With r²SCAN, we obtain for rhombohedral MgCN2 (magnesium cyanamide) in R-3m, no. 166 (uniaxially strained by +3% along [0001]) a lowest zone-centre optic mode frequency (negative when imaginary) of 250.4 cm-1, a mean phonon thermal conductivity κph at a temperature of 300 K of 25.63 W/(m K), a phonon thermal conductivity perpendicular to the c-axis at room temperature of 22.65 W/(m K) and a κl,avg (300 K, no isotope scattering) of 26.77 W/(m K).

With Stillinger-Weber (force field), we obtain for orthorhombic Hg6STe5 in C222, no. 21 a lowest zone-centre optic mode frequency (negative when imaginary) of 45.34 cm-1.

With SevenNet-l3i5 (machine-learned potential), we obtain for tetragonal Mg7NiO8 in P4/mmm, no. 123 a lowest zone-centre optic mode frequency (negative when imaginary) of 158.6 cm-1.

Calculations on Al2InGaN4 in Amm2 with r²SCAN yield a lowest zone-centre optic mode frequency (negative when imaginary) of 115.5 cm-1.

With rVV10, we obtain for cubic Kr (krypton) in Pm-3n, no. 223 a lowest zone-centre optic mode frequency (negative when imaginary) of 12.10 cm-1.

Calculations on B2 NiMn (uniaxially strained by +4.5% along [111]) with MEAM (force field) yield a lowest zone-centre optic mode frequency (negative when imaginary) of 270.0 cm-1.

Calculations on C15 NbCr2 in Fd-3m (+1.2% uniaxial strain along [110]) with HSE (remark: doubtful: this method may have relaxed the cell to another structure than the given one) yield a lowest zone-centre optic mode frequency (negative when imaginary) of 188.6 cm-1.

With LDA, we obtain for rhombohedral CuCNTe in R3m, no. 160 a lowest zone-centre optic mode frequency (negative when imaginary) of 116.1 cm-1.

With r²SCAN, we obtain for L12 Ni3Co in Pm-3m (+2.4% biaxial strain in the (001) plane, other dimensions held) (remark: doubtful: the cells may be in different spin or electronic states, so their differences needn't come from the stated change) a lowest zone-centre optic mode frequency (negative when imaginary) of 182.8 cm-1.

With r²SCAN, we obtain for AgInSnSe4 in I-4 a lowest zone-centre optic mode frequency (negative when imaginary) of 43.30 cm-1, a mean phonon thermal conductivity κph at a temperature of 300 K of 2.105 W/(m K), a phonon thermal conductivity perpendicular to the c-axis at room temperature of 2.047 W/(m K), a c-axis lattice thermal conductivity at room temperature of 2.221 W/(m K) and a κl,avg (300 K, no isotope scattering) of 2.119 W/(m K). When AgInSnSe4 (alloy, I-42d) is measured, the thermal conductivity is 0.47 W/(m K) (295 K).

Calculations on Ga4BAs5 in R3m with r²SCAN yield a lowest zone-centre optic mode frequency (negative when imaginary) of 49.02 cm-1.

Calculations on trigonal BTe in P-3m1, no. 164 with r2SCAN+D3(BJ) yield a lowest zone-centre optic mode frequency (negative when imaginary) of 95.29 cm-1.